First-principles data

Task: estimate the r²SCAN result for Li3Fe5S8 [Pm].
Answer: average volume per atom 20 Å³ per atom

Task: estimate the r2SCAN+U result for CdCoTc2O6 [R-3].
Answer: crystal density 6.62 g cm⁻³ and energy relative to the most stable decomposition products 29 meV/atom

Q: What does r2SCAN+D4 give for zirconium triiodide [P6_3/mcm]?
A: The crystal density is 5.00 g cm⁻³, the energy relative to the most stable decomposition products is 7 meV/atom and the electronic density of states at the Fermi level N(EF) is 0.34 per eV per atom.
Measurements on it find a density of 5.18 g/cm³ (hexagonal).

Task: estimate the r2SCAN+U result for Li2Ag3Ni2F10 [I4/mmm].
Answer: ΔEf -2.0 eV per atom

Q: What does r2SCAN+rVV10 give for Pb4CdTe5 [I4/m]?
A: The net magnetic moment μ is 0.0 μB/atom.

Task: estimate the rVV10 result for an isolated sheet of TiGaCl6 [R3] (2L).
Answer: cleaving energy 0.3 J/m2

Task: estimate the r2SCAN+U+rVV10 result for BaVHO2 [P4/mmm].
Answer: largest site-resolved magnetic moment 1.42 μ_B, volume magnetization μ0M 0.00 T and energy of the lowest non-ferromagnetic order relative to the ferromagnetic state -141 meV per magnetic atom

Task: estimate the r2SCAN+rVV10 result for WTeBr4 [Cc].
Answer: ΔEf -0.4 eV per atom

Task: estimate the r2SCAN with spin-orbit coupling result for Bi2Po2Se [R-3m].
Answer: E_inv (r2SCAN, negative for inverted bands) -1.16 eV

Task: estimate the r²SCAN result for HfO2: monoclinic HfO2 with 2 N and 1 Si added, and 1 Hf and 1 O removed, structure eeaa5c.
Answer: E_rel (start = 0) -1.04 eV

Q: What does PBE give for InAl2As3 [I-4m2]?
A: The average volume per atom is 25 Å³ per atom.

Task: estimate the r²SCAN result for Na2HgO2 [I4/mmm].
Answer: lattice parameter a 3.381 Å, cell length c 13.35 Å, crystal density 6.062 g cm⁻³ and ⟨dNN⟩ 2.119 Å
Measurements on Na2HgO2 (I4/mmm) find a = 3.42, c = 13.32 Å (diffraction).

Q: What does r2SCAN+D4 give for VCO4 [Cmm2]?
A: The wavenumber of the softest optical phonon is 117 cm-1, the highest zone-centre phonon wavenumber with the longitudinal-optical (LO) correction is 1792 cm-1, the total hyperbolic bandwidth is 831 cm-1 and the lowest polar phonon frequency is 117 cm-1.

Q: What does LDA give for GaAlO3 [R3m] (+0.5% biaxial strain in the (0001) plane) (remark: doubtful: it relaxed to a cell whose proportions differ from the given one's by over 8%)?
A: The directionally averaged hole effective mass (harmonic mean) is 0.750 mₑ, the elastic strain energy is 0.576 meV/atom and the average in-plane normal stress (+ tensile, − compressive) is 2.381 GPa.

Task: estimate the r2SCAN, for the best-conducting or the mean polarisation result for MgGa3Ge [P4/nmm].
Answer: lowest plasmon energy for the most conductive or the average polarisation 14.50 eV

Q: What does r²SCAN give for thortveitite-type calcium pyroarsenate?
A: The calculated lowest direct bandgap is 4.49 eV.

Q: What does SevenNet-l3i5 (machine-learned potential) give for ordered Ge0.5Si0.5C [R3m] (under biaxial strain of -2.4% in the (11-20) plane)?
A: The average volume per atom is 12 Å³ per atom.

Q: What does G0W0@r2SCAN give for Li3NbO4 [Cmcm] (start: r²SCAN)?
A: The minimum direct gap from r²SCAN-based G₀W₀ is 5.16 eV and the smallest vertical gap minus band gap by single-shot GW on r2SCAN orbitals is 0.10 eV.

Q: What does GW (G0W0@PBE) give for GaBAs2 [P-4m2]?
A: The calculated E_gap is 0.9 eV.

Task: estimate the r2SCAN+rVV10 result for AgCu3S5 [P-6m2].
Answer: ΔEf -0.2 eV per atom

Q: What does PBE give for ScAlN2 [P4/mmm] (remark: doubtful)?
A: The total (electronic + ionic) dielectric constant is 86.

Q: What does r²SCAN give for rubidium perrhenate [R3m]?
A: The calculated E_gap is 4.9 eV.

Task: estimate the r2SCAN+U result for Li2Fe2NbO6 [P1].
Answer: average volume per atom 10 Å³ per atom

Q: What does PBEsol give for ZnOsO4 [P2/c]?
A: The ΔEf is -1.1 eV per atom.

Task: estimate the r2SCAN, from the optical spectrum result for BaMg4B5 [P4/mmm].
Answer: free-carrier plasma energy 4.35 eV

Task: estimate the r²SCAN result for Ra2ScGaO5 [P6_3/mmc].
Answer: average volume per atom 17 Å³ per atom

Task: estimate the GW (G0W0@r2SCAN) result for Ba3P14 [P-1] (start: r²SCAN).
Answer: calculated E_gap 2.9 eV

Q: What does HSE06 give for TlHgCl3 [Pnma]?
A: The calculated E_gap is 3.8 eV.
When TlHgCl3 (Pnma) is measured, the band gap is 2.74 eV (single crystal, 292 K, optical absorption edge).

Task: estimate the PBE result for BeO [F-43m] (remark: doubtful: it includes the strain energy of another functional's geometry).
Answer: energy relative to wurtzite 6.90 meV/atom

Q: What does PBE give for U2IrC2 [I4/mmm]?
A: The largest site-resolved magnetic moment is 0.84 μ_B, the volume magnetization μ0M is 0.00 T, the absolute spin polarisation at the Fermi level is 0.0 % and the energy of the lowest non-ferromagnetic order relative to the ferromagnetic state is -4 meV per magnetic atom.

Task: estimate the r²SCAN result for La2BePdO6 [R-3].
Answer: crystal density 7.23 g cm⁻³, energy relative to the most stable decomposition products 96 meV/atom and atomization energy per atom 5.82 eV per atom

Q: What does r2SCAN, harmonic give for Mo3O8 [Cmmm]?
A: The r2SCAN wavenumber of the lowest Γ-point optical phonon (negative when imaginary) is 68 cm-1, the maximum Γ-point phonon frequency ω_max (r²SCAN, no non-analytic term correction) is 869 cm-1, the lowest r2SCAN vibrational frequency among modes that double the unit cell (negative for an imaginary mode) is -25 cm-1 and the highest lattice vibrational frequency from the r2SCAN meta-GGA is 949 cm-1.